Computed values

Task: estimate the r2SCAN meta-GGA result for LuMo6Se8 (space group R-3).
Answer: bulk modulus 82 GPa

Q: What does r2SCAN meta-GGA give for a tetragonal Rh2ScSi2(001) slab (space group I4/mmm) (terminated by half a layer of Sc over Si)?
A: The work function is 3.31 eV.

Task: estimate the r²SCAN+rVV10 result for tetragonal MoO5P (space group P4/n).
Answer: formation energy -2.27 eV/atom

Task: estimate the r²SCAN+rVV10 with HSE06 band edges result for monolayer phosphorene on Ru(11-20) (remark: the sheet didn't stay whole; this method failed a lab check: a barrier's change between two contacts, against spectra).
Answer: electron barrier 0.60 eV and hole barrier 0.918 eV

Task: estimate the r²SCAN+U result for monoclinic Ni5SiO8 (space group C2/m).
Answer: magnetic moment 0.00 μB/atom

Q: What does r²SCAN+DMFT at 600 K with a fixed double counting, paramagnetic give for tetragonal GaFe7 (space group I4/mmm)?
A: The paramagnet's gap by DMFT is 0.0 eV, the largest instantaneous local moment along one axis by DMFT is 2.60 μB and the paramagnet's largest lasting local moment along one axis by DMFT is 2.31 μB.

Q: What does r2SCAN meta-GGA give for the (001) surface of Hf2Ag (space group I4/mmm)?
A: The adsorption energy of H by r2SCAN is -0.71 eV.

Task: estimate the r2SCAN meta-GGA result for orthorhombic SnPt2Ca2 (space group Immm).
Answer: permittivity at 633 nm (ε1) -1.2 and permittivity at 633 nm (ε2) 8.2

Task: estimate the r2SCAN meta-GGA result for monoclinic TmTbSi2O7 (space group C2).
Answer: electron mass (at 17° from [10−1]) 0.49 m_e, electron mass (at 4° from [101]) 0.53 m_e and electron mass (along b) 0.57 m_e

Task: estimate the r2SCAN meta-GGA result for cubic Pb2K2O3 (space group I2_13) (remark: signs depend on the cell's orientation).
Answer: piezoelectric strain coefficient (d14) 1.1 pC/N

Q: What does r2SCAN meta-GGA give for astrakhanite-type Na2Cd(SO4)2·4H2O?
A: The energy above hull is 1 meV/atom, the cohesive energy is 3.91 eV/atom and the density is 2.72 g/cm³.

Q: What does r2SCAN meta-GGA give for orthorhombic Al3Cu2NiHf2Sc (space group Amm2)?
A: The elastic constant (C11) is 182 GPa, the elastic constant (C12) is 108 GPa, the elastic constant (C13) is 110 GPa, the elastic constant (C22) is 208 GPa, the elastic constant (C23) is 80.3 GPa and the elastic constant (C33) is 214 GPa.

Task: estimate the r²SCAN+rVV10 result for rhombohedral Sb(0001) on rhombohedral KBrO3(11-20).
Answer: shortest distance across 3.17 Å and interface dipole 0.22 eV

Task: estimate the r2SCAN meta-GGA result for LaZn2Ge2 (space group I4/mmm).
Answer: states at the Fermi level 0.38 per eV per atom

Task: estimate the r2SCAN meta-GGA result for orthorhombic Cu3YPb2Ba2O8 (space group P222_1).
Answer: nearest neighbours (Cu–O) 1.84 Å, nearest neighbours (Pb–O) 2.18 Å, nearest neighbours (Y–O) 2.40 Å and nearest neighbours (Ba–O) 2.77 Å

Task: estimate the r²SCAN+rVV10 with HSE06 band edges result for the cubic BaO(100)/monoclinic Ga2Se3(010) heterojunction.
Answer: valence offset (film less substrate) -0.941 eV and conduction offset (film less substrate) 0.230 eV

Task: estimate the r²SCAN shifted to the HSE06 gap with spin–orbit coupling result for half-Heusler SnNiTh.
Answer: direct absorption at 589 nm 54 per μm and efficiency of an ideal solar cell 0.5 μm thick by direct absorption 3.3 %

Task: estimate the r²SCAN+U result for InNpSnCl6 (space group P-31c).
Answer: magnetic moment 0.44 μB/atom

Q: What does r²SCAN+rVV10 give for triclinic C16H10N2OS (space group P-1)?
A: The elastic constant (C11) is 22.8 GPa, the elastic constant (C12) is 9.8 GPa, the elastic constant (C13) is 11.9 GPa, the elastic constant (C22) is 19.5 GPa, the elastic constant (C23) is 9.3 GPa and the elastic constant (C33) is 16.1 GPa.

Q: What does HSE06 hybrid DFT give for monoclinic Re2Yb2SrBa3O12 (space group Cm)?
A: The sizes of the largest moments within atomic spheres (Yb) is 0.97 μB and the sizes of the largest moments within atomic spheres (Re) is 0.91 μB.

Q: What does DFT (PBEsol) give for tetragonal Au2ScSb (space group I4/mmm)?
A: The density of states within about 0.2 eV of the Fermi level is 0.394 states/eV per atom, the mean Fermi velocity is 7.393 10⁵ m/s, the shear modulus (Hill average) is 23.75 GPa, the Young's modulus (Hill average) is 66.64 GPa, the elastic constant C11 is 149.0 GPa and the elastic constant C12 is 91.58 GPa.

Task: estimate the WC result for an In_Zn center in ilmenite-type ZnSiO3 (space group R-3) (site fraction 1/8) (remark: doubtful).
Answer: net spin moment of the cell 0.407 μB and largest spin moment on one atom 0.092 μB

Q: What does r2SCAN meta-GGA give for a neutral N vacancy in Sc4ZrN5 (space group I4/m) (N-rich)?
A: The formation energy is 4.37 eV.

Task: estimate the r²SCAN+rVV10 result for I4/mmm Y2BiO2(001) on I4/mcm Ta2Ni(211).
Answer: work of separation 2.78 J/m², shortest distance across 2.61 Å and contact potential 0.30 eV

Q: What does DFT (PBEsol) give for tetragonal CdSc2C (space group P4/nmm)?
A: The resistivity at 300 K is 46.0 μΩ cm.

Task: estimate the r²SCAN+rVV10 result for orthorhombic CaRbBr3 (space group Pnma).
Answer: energy above hull 6 meV/atom, cohesive energy 3.71 eV/atom and density 3.55 g/cm³

Task: estimate the r²SCAN+U result for rhombohedral WMn3O6 (space group R-3).
Answer: highest mode slope 2.6 cm-1/GPa, highest mode Gruneisen parameter 0.44, least Gruneisen parameter of modes from 50 cm-1 0.32 and bulk modulus 136 GPa

Task: estimate the r²SCAN+D3(BJ) result for monoclinic Sb4O4SeS (space group Pm).
Answer: density 4.982 g/cm³, mean distance to the nearest neighbour 2.100 Å, lattice constant a 5.647 Å, lattice constant b 3.507 Å, lattice constant c 11.18 Å and β of the conventional cell 94.93 °

Task: estimate the DFT (PBEsol) result for a rhombohedral IrKSe2(11-20) slab (space group R-3m) (11.6 Å thick layer).
Answer: surface electron affinity 3.30 eV

Q: What does r2SCAN meta-GGA give for tetragonal ZnRh4Zr5 (space group P4/mmm)?
A: The interband ε2 (3 eV) is 11 and the interband ε2 (5 eV) is 11.

Task: estimate the r2SCAN meta-GGA result for tetragonal SnNbSc (space group P4/nmm) (lattice parameters set to ScNbGe values).
Answer: mean distance to the nearest neighbour 2.792 Å and mean distance from the Sn site to its 9 nearest neighbours 2.827 Å

Task: estimate the r²SCAN+D3(BJ) result for monoclinic C4H3BrN2 (space group P2_1/c) (at 2 gigapascals).
Answer: volume 10.8 Å³/atom
In the lab, C4H3BrN2 (P21/c) at ambient pressure shows a volume of 12.61 Å³/atom (193 K, diffraction).